Measurements on YMg (Pm-3m) find a volume of 27.65 Å³/atom (diffraction). When B2 YMg is calculated with LDA, the V/N is 25.5 Å3/atom.

Measurements on CuCl (P63mc) find a volume of 21.25 Å³/atom (diffraction). When NaCl-type cuprous chloride is calculated with B3LYP, the V/N is 18.2 Å3/atom.

When CaB₂C₄ [Amm2] is calculated with r²SCAN, the V/N is 11.3 Å3/atom.

When ScAgO₂ [P6₃/mmc] is calculated with LDA, the V/N is 13.0 Å3/atom.

Experimentally, NaFeS2 (I222) has a volume of 22.84 Å³/atom (diffraction). When NaFeS₂ [P1] is calculated with r²SCAN, the V/N is 22.3 Å3/atom.

We ran PBE on ordered Cd₀.₇₅Zn₀.₂₅Se₀.₅Te₀.₅ [Cm] and found that its V/N is 31.1 Å3/atom.

When TiB2 (P6/mmm) is measured, the volume is 8.55 Å³/atom (diffraction). We ran PBEsol on hexagonal titanium diboride and found that its V/N is 8.4 Å3/atom.

In the lab, Ba5Nb4O15 (P-3m1) shows a volume of 14.28 Å³/atom (298 K, diffraction). We ran r²SCAN+rVV10 on hexagonal perovskite Ba₅Nb₄O₁₅ and found that its V/N is 14.2 Å3/atom.

We ran r²SCAN on Cs₂SnBiAs [C2/m] and found that its V/N is 45.3 Å3/atom.

We ran r²SCAN on Ba₂(PO₄)I [Pbcm] and found that its V/N is 20.0 Å3/atom.

We ran PET-OMAD-S (machine-learned potential) on SrMg2Bi2 [P-3m1] and found that its V/N is 31.3 Å3/atom.

When cadmium phosphorus triselenide [R3̄] is calculated with r²SCAN, the V/N is 26.2 Å3/atom.

Experimentally, Ca2Sb2O7 (Fd-3m) has a volume of 12.27 Å³/atom (diffraction). When pyrochlore calcium pyroantimonate is calculated with r²SCAN, the V/N is 12.6 Å3/atom.

When ordered BiOI₀.₅Cl₀.₅ [P4mm] is calculated with r²SCAN+rVV10, the V/N is 21.6 Å3/atom.

When Tc3SnAs6 [Cmce] is calculated with r²SCAN+rVV10, the V/N is 17.1 Å3/atom.

We ran r²SCAN on Rb₃Ba₂BiI₄ [P6₃/mmc] and found that its V/N is 49.8 Å3/atom.